Calculated properties

[r²SCAN+U] monoclinic NbO5W (space group C2/c): calculated E_g = 1.31 eV
[r2SCAN meta-GGA] tetragonal CaN4Si2Zn (space group I-4) (remark: signs depend on the cell's orientation): piezoelectric constant e14 = 0.55 C/m2, piezoelectric constant e15 = 0.46 C/m2, piezoelectric constant e31 = 0.44 C/m2, piezoelectric constant e36 = 1.04 C/m2
[HSE06 hybrid DFT] manganocolumbite (MnNb2O6): high-frequency relative permittivity = 4.83, refractive index n = 2.20, optical birefringence = 0.109, reflectance R (hν < E_g) = 0.140, electronic dipole polarizability = 14.2 Å³ per formula unit
[r²SCAN0] cubic Mg7O32SbSc16 (space group P-43m): average volume per atom = 12.0 Å³/atom
[r2SCAN meta-GGA] TaMo2Cu6Al3 (space group Cmmm): heat of formation = -0.07 eV per atom
[r2SCAN meta-GGA] layered LiRhO2 (space group R-3m), (10-17) surface, ending in half a plane of Li over O: perpendicular relaxation of the outermost lithium atoms away from the slab's central plane = -0.21 Å
[CHGNet 0.3.0 (machine-learned potential)] CuAg3V4O12 (space group Immm), -1.5% biaxial strain in the (001) plane: strain-induced change in total energy = 4.987 meV atom⁻¹, direction-averaged in-plane stress σ_ip (positive for tension) = -5.295 GPa
[HSE06 hybrid DFT] tetragonal Br6Rb2Te: calculated E_g = 2.54 eV [measured: Br6Rb2Te (Fm-3m): optical gap = 2.0 eV (300 K, diffuse reflectance)]
[r2SCAN meta-GGA] monoclinic AgF6Ir (space group C2/m): hole effective mass at 15° from the normal to the ab plane = 38 m_e, effective mass of holes in the b direction = 40 m_e
[r2SCAN meta-GGA] tetragonal CuY4Zn (space group P4/mmm): distance to the convex hull = 43 meV atom⁻¹, cohesive energy = 3.82 eV per atom, ρ = 5.23 g/cm^3
[r2SCAN meta-GGA] tetragonal Ag2AlMg (space group P4/mmm): bulk modulus B_0 = 88 GPa
[r2SCAN meta-GGA] monoclinic CoP3Si3 (space group P2_1) (remark: signs depend on the cell's orientation): 61 component of the linear electro-optic tensor r = 0.06 pm/V, 32 component of the linear electro-optic tensor r = 0.05 pm/V
[r²SCAN+rVV10] CuAs4S3Cl (space group Pbcm): electron effective mass m* = 0.85 m_e
[HSE06 hybrid DFT] rhombohedral As4Cu6S12Zn3 (space group R3), Li-on-Zn substitution (LiZn): (0/1-) defect level above the top of the valence band = 0.07 eV, (0/1-) defect level below the bottom of the conduction band = 1.57 eV
[r2SCAN meta-GGA] tetragonal AgAs2BaMn (space group I-4m2): interband contribution to ε_2 at 0.5 eV = 15, interband contribution to ε_2 at 0.75 eV = 16, interband contribution to ε_2 at 1 eV = 11, interband contribution to ε_2 at 1.25 eV = 6.2, interband contribution to ε_2 at 1.5 eV = 5.1, interband contribution to ε_2 at 2 eV = 5.5
[DD-RSH-CAM] rhombohedral Al2O7Sb2Sr (space group R32), Te-on-Sb substitution (TeSb): (1+/0) defect level above the top of the valence band = 4.43 eV, (1+/0) defect level below the bottom of the conduction band = 1.25 eV, (0/1-) defect level above the top of the valence band = 4.75 eV, (0/1-) defect level below the bottom of the conduction band = 0.94 eV, (1-/2-) defect level above the top of the valence band = 5.11 eV, (1-/2-) defect level below the bottom of the conduction band = 0.57 eV
[r2SCAN meta-GGA] La3S4/β-Ga2O3(100) stack: γ_int = -0.66 J m⁻²
[r²SCAN+D4] hexagonal BiISe (space group P6_3mc): heat of formation = -0.61 eV per atom [measured: BiISe (Pnma): formation enthalpy = -102.7 kJ/mol (powder, 298 K, EMF of concentration cells)]
[r2SCAN meta-GGA] trigonal Al2GeO13SiSnTi2(11-20) slab (space group P3): surface energy per unit area = 1.39 J m⁻²
[r²SCAN+rVV10 shifted to the HSE06 gap] monoclinic AsGa3Se3 (space group Cm): calculated absorption onset relative to the band gap = 0.69 eV, absorption threshold for vertical transitions at α = 10 μm⁻¹ = 2.97 eV, direct-transition absorption coefficient α(589 nm) = 1.8 per μm, theoretical maximum power conversion efficiency of a 0.5 μm thick solar cell from direct absorption = 20.5 %
[r2SCAN meta-GGA] tetragonal MgTb2 (space group I4/mmm): elastic stiffness constant C11 = 65.0 GPa, elastic stiffness constant C12 = 22.1 GPa, elastic stiffness constant C13 = 32.9 GPa, elastic stiffness constant C33 = 39.9 GPa, elastic stiffness constant C44 = 39.7 GPa, elastic stiffness constant C66 = 31.3 GPa
[r²SCAN+U] NiPtF6 (space group Fm-3m): magnetization M = 0.00 μB/atom [measured: NiPtF6 (phase not stated): saturation moment per atom = 0.138 μB (4.2 K)]
[r²SCAN+rVV10] tetragonal Br2I4PtRb2 (space group I4/mmm): calculated minimum direct band gap = 0.52 eV, calculated electronic band gap E_g with SOC included = 0.41 eV
[r²SCAN+rVV10 with HSE06 band edges] Mg2TeSe (space group Cm), Se vacancy, site 2a at 0.93 0 0.29, in the growth that favours it most (remark: further charges may be stable): energy of formation for net charge +2 with the electron chemical potential at the VBM = -1.22 eV, energy of formation for net charge +1 with the electron chemical potential at the VBM = 0.29 eV, energy of formation for net charge 0 with the electron chemical potential at the VBM = 1.61 eV, energy of formation for net charge -1 with the electron chemical potential at the VBM = 4.36 eV, energy of formation for net charge -2 with the electron chemical potential at the VBM = 7.81 eV